Simulation summary

Calculations on La3BiO4Se3 (Amm2) with r2SCAN yield a refractive index for polarisation parallel to the a-axis of 3.373, an index of refraction for b-polarized light of 2.504 and an index of refraction for c-polarized light of 2.384. Calculations on GaAl3N4 (Pmn21) with r2SCAN yield a refractive index for polarisation parallel to the a-axis of 2.103, an index of refraction for b-polarized light of 2.100 and an index of refraction for c-polarized light of 2.142. With r2SCAN, we obtain for TlCu2TaS4 (Ama2) a refractive index for polarisation parallel to the a-axis of 2.403, an index of refraction for b-polarized light of 2.401 and an index of refraction for c-polarized light of 2.543. With r2SCAN, we obtain for CuAlTeSe (I212121) a refractive index for polarisation parallel to the a-axis of 2.793, an index of refraction for b-polarized light of 2.808 and an index of refraction for c-polarized light of 2.798. Calculations on Al11O15N (P1) with r2SCAN yield a RI for light linearly polarised in the direction θ = 52° (from z), φ = −174° (from x) of 1.746, a RI for light linearly polarised in the direction θ = 50° (from z), φ = −41° (from x) of 1.756 and a RI for light linearly polarised in the direction θ = 64° (from z), φ = 73° (from x) of 1.759. With r2SCAN, we obtain for LuBiO3 (R3c) an ordinary refractive index of 2.247 and an index of refraction for c-polarized light of 2.212. With r2SCAN, we obtain for SrMgSF2 (P4mm) an ordinary refractive index of 1.784 and an index of refraction for c-polarized light of 1.677. Calculations on Cd3SeS2 (Fdd2) with r2SCAN yield a refractive index for polarisation parallel to the a-axis of 2.415, an index of refraction for b-polarized light of 2.412 and an index of refraction for c-polarized light of 2.416. With r2SCAN, we obtain for ZnTiN2 (I-42d) an ordinary refractive index of 2.689 and an index of refraction for c-polarized light of 2.784. With r2SCAN and r2SCAN+rVV10, we obtain for AgMg2AlTe4 (I-42m) an ordinary refractive index of 2.477 and an index of refraction for c-polarized light of 2.429. With r2SCAN, we obtain for Ba2MoO3F4 (Cc) an index of refraction for b-polarized light of 1.691, a RI for light linearly polarised in the direction θ = 51° (from z), φ = 0° (from x) of 1.711 and a RI for light linearly polarised in the direction θ = 39° (from z), φ = 180° (from x) of 1.871. Calculations on Li2Ga2GeS6 (Fdd2) with r2SCAN yield a refractive index for polarisation parallel to the a-axis of 2.175, an index of refraction for b-polarized light of 2.182 and an index of refraction for c-polarized light of 2.110. Calculations on Sr4Zn3F14 (P-62m) with r2SCAN yield an ordinary refractive index of 1.528 and an index of refraction for c-polarized light of 1.523. Experimentally, Li2SiO3 (Cmc21) has a refractive index of 1.591 (single crystal, at 589 nm, in the basal plane) and a refractive index of 1.599 (at 589 nm, along c). Calculations on dilithium metasilicate (Cmc21) with r2SCAN yield a refractive index for polarisation parallel to the a-axis of 1.592, an index of refraction for b-polarized light of 1.594 and an index of refraction for c-polarized light of 1.615. With r2SCAN and r2SCAN+rVV10, we obtain for SrCaZnAs2 (Cmc21) a refractive index for polarisation parallel to the a-axis of 3.055, an index of refraction for b-polarized light of 2.982 and an index of refraction for c-polarized light of 3.024. Measurements on B2O3 (B2O3-I (trigonal), P3121) find a refractive index of 1.632 (single crystal, at 589 nm, along c, immersion). Measurements on B2O3 (phase not stated) find a refractive index of 1.648 (at 589 nm, in the basal plane). With r2SCAN, we obtain for beta-B2O3 (Cmc21) a refractive index for polarisation parallel to the a-axis of 1.716, an index of refraction for b-polarized light of 1.686 and an index of refraction for c-polarized light of 1.699. With r2SCAN, we obtain for silicon(IV) selenide (I-42d) an ordinary refractive index of 2.438 and an index of refraction for c-polarized light of 2.459. Calculations on Zn2GaPN4 (I-4) with r2SCAN yield an ordinary refractive index of 2.269 and an index of refraction for c-polarized light of 2.257. In experiments on KSi2BO6 (P212121), the refractive index is 1.564 (at 589 nm, greatest principal value, immersion) and the refractive index is 1.561 (at 589 nm, least principal value, immersion). Calculations on lisitsynite (KSi2BO6) with r2SCAN yield a refractive index for polarisation parallel to the a-axis of 1.566, an index of refraction for b-polarized light of 1.565 and an index of refraction for c-polarized light of 1.566. Calculations on AgZnAsO4 (I-4) with r2SCAN yield an ordinary refractive index of 1.878 and an index of refraction for c-polarized light of 1.814.